C30H24F8N4O8 (P-1, #2) / r²SCAN+rVV10 / mean Bader basin volume V_Bader of C 8.4 Å^3 / mean Bader basin volume V_Bader of H 5.3 Å^3 / mean Bader basin volume V_Bader of O 16.8 Å^3 / mean Bader basin volume V_Bader of N 12.2 Å^3 / mean Bader basin volume V_Bader of F 14.6 Å^3
AuSn4Te5 (I4/mmm) / r²SCAN+rVV10 / cell volume per atom 30 Å³/atom
Cu3OF5 (P-1, #2) / r²SCAN / elastic stiffness constant C24 -19.0 GPa / elastic stiffness constant C25 3.3 GPa / elastic stiffness constant C26 13.5 GPa / elastic stiffness constant C34 -20.8 GPa / elastic stiffness constant C35 12.5 GPa / elastic stiffness constant C36 1.5 GPa
Ir8PdPt (P4/m, #83) / PET-OMat-S (machine-learned potential) / cell volume per atom 15 Å³/atom
MgAg2In (P63/mmc, #194) / r²SCAN / ε_1 at 633 nm -12 / ε_2 at 633 nm 29
spinel Cu2GeO4, (112)-oriented surface, half a plane of O termination above half a plane of Cu, half a plane of O and O / r²SCAN / local magnetic moment of the topmost Cu atoms 0.60 μ_B
Cu3AgZn2Si2Te8 (C2) / r²SCAN / cell volume per atom 27 Å³/atom
In2AlPAs2 (P3m1, #156), substitutional Ge impurity at the Al site (Ge_Al) (next to 1 As and 3 P), 1 in 8 / LDA (remark: doubtful: the moment doesn't fit the electron count, so bands are partly filled on this k-mesh) / calculated ε(lowest unoccupied) − ε(highest occupied) 0.000 eV
SrMnTi(PO4)3 (Cc) / r²SCAN+U / net magnetization 0.2 μ_B/atom
Na2AgCl3 (Immm, #71) / PET-OMat-S+D3(BJ) (machine-learned potential) / Voigt–Reuss–Hill shear modulus 13.77 GPa / Young's modulus E in the Hill approximation 36.38 GPa / Hill-averaged Poisson ratio 0.321 / polycrystalline P-wave velocity 3.941 km/s / polycrystalline shear wave velocity 2.022 km/s / θ_D^el 242.9 K
ScHO (F-43m, #216) / r²SCAN / formation energy relative to the convex hull 25 meV per atom / crystal binding energy relative to isolated atoms 5.45 eV per atom / mass density 3.51 g/cm3
nickel carbonate (R-3c, #167) / LAK / m_spin(Ni) 1.71 μ_B; vs measured: ordered moment 1.9 μB (for Ni, at 4.5 K, by neutron diffraction, on a powder)
Li2AgBrCl2 (Cmc21, #36) / r²SCAN / magnitude of the Cl quadrupole coupling constant 6.66 MHz / highest Cl NQR frequency 3.33 MHz
kyawthuite (bismuth antimonate), excess electron self-trapped as a small polaron / r²SCAN (remark: no self-trapped carrier was found) / E_trap 0.00 eV
Ra3Si4P6 (P21/m, #11) / DD-r²SCANH with spin-orbit coupling / calculated band-gap energy 1.4 eV
KTlNbCl6 (P-31c, #163) / r²SCAN+rVV10 / cell volume per atom 30 Å³/atom
bismuth oxide (P21/c, #14), Bi interstitial (Bi_i) / r²SCAN with HSE06 band edges (remark: further charges may be stable) / (3+/5+) transition level above the valence band 0.55 eV / (3+/5+) transition level below the conduction band 2.79 eV / (+/3+) transition level above the valence band 1.74 eV / (+/3+) transition level below the conduction band 1.60 eV
Mn5Pt4Au (P4/mmm, #123) / r²SCAN (remark: not the ground state) / calculated band-gap energy 0.0 eV
Rb2PuO2Br4 (C2/m, #12) / HSE06 / calculated band-gap energy 2.1 eV
ZnMn2CrO6 (P1) / r²SCAN+U / d ln μ/d ln V of the magnetic moment μ 0.34 / modulus of hydrostatic compression 195 GPa
Si7C3Ge4 (Cm), neutral Si vacancy (site 7 of 7), 42-atom cell / HSE06 / electronic DOS in a window of about ±0.4 eV centered on the Fermi energy 0.153 states/eV per atom
Pb2U3O11 (Cm, #8) / r²SCAN / modulus of rigidity (G) 34 GPa / tensile modulus 89 GPa
Sr2MgIn3 (Fmmm, #69) / r²SCAN / average Bader charge of Sr 1.31 e / average Bader charge of Mg 1.13 e / average Bader charge of In -1.25 e
HZO (Cmmm, #65), substitutional Ge impurity at the Zr site (Ge_Zr) / r²SCAN with HSE06 band edges / zero-phonon line (ZPL) for hole capture at q = -2 3.48 eV / Franck–Condon relaxation energy on hole trapping by the -2 charge state 1.22 eV / average phonon energy for hole capture in charge state -2 60 meV / S (Huang–Rhys, lower bound) for h⁺ capture at q = -2 20.4 / classical nonradiative hole-trapping barrier (defect charge -2 before capture) 1.04 eV / luminescence band maximum for radiative capture of a hole by the defect with charge -2 2.25 eV
Y2CI2 (P-3c1, #165) / r²SCAN+rVV10 / interlayer sliding barrier 0.23 meV/Å² / sliding barrier ΔE_slide (larger value if there are two inequivalent gaps) 0.23 meV/Å²
RuPd5 (P-62m, #189) / PBEsol / softest optical mode frequency at q = 0 (negative if unstable) 98.50 cm⁻¹
TlVO2(SO4)·3H2O (P21, #4) / HSE06 / calculated band-gap energy 4.1 eV
PtAg2Au6 (C2/m, #12) / r²SCAN / Im ε_inter at ħω = 0.5 eV 67 / Im ε_inter at ħω = 0.75 eV 29 / Im ε_inter at ħω = 1 eV 14 / Im ε_inter at ħω = 1.25 eV 11 / Im ε_inter at ħω = 1.5 eV 11 / Im ε_inter at ħω = 2 eV 9.6
perovskite MnVO3 / r²SCAN+U shifted to the HSE06 gap / calculated offset of the absorption onset above the band gap 0.07 eV / photon energy hν at the 10 per micron onset of direct absorption 2.50 eV / direct contribution to the absorption coefficient at 589 nm 2.4 per μm / theoretical maximum power conversion efficiency of a 0.5 μm thick solar cell from direct absorption 27.7 %
K2NiF4-type dicalcium silicate / r²SCAN / average Bader charge of Ca 1.57 e / average Bader charge of Si 3.34 e / average Bader charge of O -1.62 e
Nb4MoC2N3 (P-6m2, #187) / PBEsol / C33 823.9 GPa / C44 208.1 GPa / Hill-averaged Poisson ratio 0.247 / polycrystalline P-wave velocity 8.527 km/s / polycrystalline shear wave velocity 4.944 km/s / θ_D^el 742.1 K
LiCuInAlTe4 (I-4, #82), +2% uniaxial strain along [110] / vdW-DF3-opt2 / calculated smallest valence-to-conduction band gap at the same k-point 1.078 eV